DFT results

r2SCAN run on Li2PdPtH2 (Pmmm) finished: magnetic moment per atom = 0.00 μB/atom
r²SCAN+rVV10 run on SrGa3 (Cmcm) finished: magnetic moment per atom = 0.00 μB/atom
r²SCAN+rVV10 run on monoclinic Mg2AlSbN4 (Pc) finished: magnetic moment per atom = 0.00 μB/atom
HSE06 run on monoclinic Pt7AuO16 (C2/m) finished: magnetic moment per atom = 0.04 μB/atom
HSE06 run on Cu2HgCl4 (P-42m) finished: magnetic moment per atom = 0.00 μB/atom
r²SCAN+rVV10 run on PbSn3S4 (Cmc21) finished: magnetic moment per atom = 0.00 μB/atom
RPBE run on cubic perovskite strontium cobaltite, ε_biax = +1% in the (001) plane finished: magnetic moment per atom = 0.48 μB/atom; vs experiment: unstrained SrCoO3 (cubic perovskite, Pm-3m): saturation moment per atom 0.5 μB
r2SCAN run on tetragonal Ag2RaSnS4 (I-42m) finished: magnetic moment per atom = 0.00 μB/atom